First-principles data

EV93 predicts that Rb4AuCl3 (space group Pm-3m, #221) (on the lattice of K4AuCl3) has a calculated electronic band gap of 3.83 eV. HSE gives Al6PAs2Sb3 (space group P3m1) a calculated electronic band gap of 0.99 eV. vdW-DF-cx gives the Ba2CdB2O6(100) surface (space group C2/m, #12) (4.2 Å film) a calculated electronic band gap of 1.87 eV. PBE0 gives LiTaOsGe (space group F-43m, #216) (on the lattice of LiTaOsSi) a calculated electronic band gap of 1.85 eV. CAM-B3LYP predicts that KNa2Au3C6 (space group C2/m) has a calculated electronic band gap of 4.92 eV. As measured, As (amorphous) has a band gap of 1.18 eV (300 K). HSEsol predicts that gray As (space group R-3m, #166) (remark: it relaxed far from the starting structure) has a calculated electronic band gap of 0.70 eV. Measurements on TiS3 (P21/m) find a band gap of 1.07 eV (optical absorption). DD-r2SCANH gives TiS3 (space group P2_1/m, #11) (on the r2SCAN+rVV10 structure) a calculated electronic band gap of 1.09 eV. r2SCAN+rVV10 gives BaAuPuTe3 (space group Cmcm, #63) a calculated electronic band gap of 0.22 eV. PBEsol+DMFT gives Ni5Cu (space group P-6m2, #187) (+1.5% biaxial strain in the (0001) plane) a calculated electronic band gap of 0.00 eV. Experiment gives BaMgBiF (P4/nmm) a band gap of 0.9 eV (LaOAgS-type (1111) tetragonal, powder, diffuse reflectance). r2SCAN+rVV10 gives BaMgBiF (space group P4/nmm) a calculated electronic band gap of 1.35 eV. HSE predicts that Te8S (space group C2, #5) has a calculated electronic band gap of 0.85 eV. In experiments on unstrained PtTe (R-3m), the band gap is 0 eV (a metal, no gap). r2SCAN+rVV10 gives PtTe (space group R-3m, #166) (+0.8% biaxial strain in the (0001) plane) a calculated electronic band gap of 0.00 eV. HSE gives CaMnInCl5 (space group C2/c, #15) a calculated electronic band gap of 4.44 eV. HSE gives Cr3TaS8 (space group R-3m) a calculated electronic band gap of 0.00 eV. r²SCAN gives Y3HfN4 (space group C2/m, #12) a calculated electronic band gap of 0.00 eV. r²SCAN gives Ti3Mo3Ga2 (space group R32, #155) a calculated electronic band gap of 0.00 eV.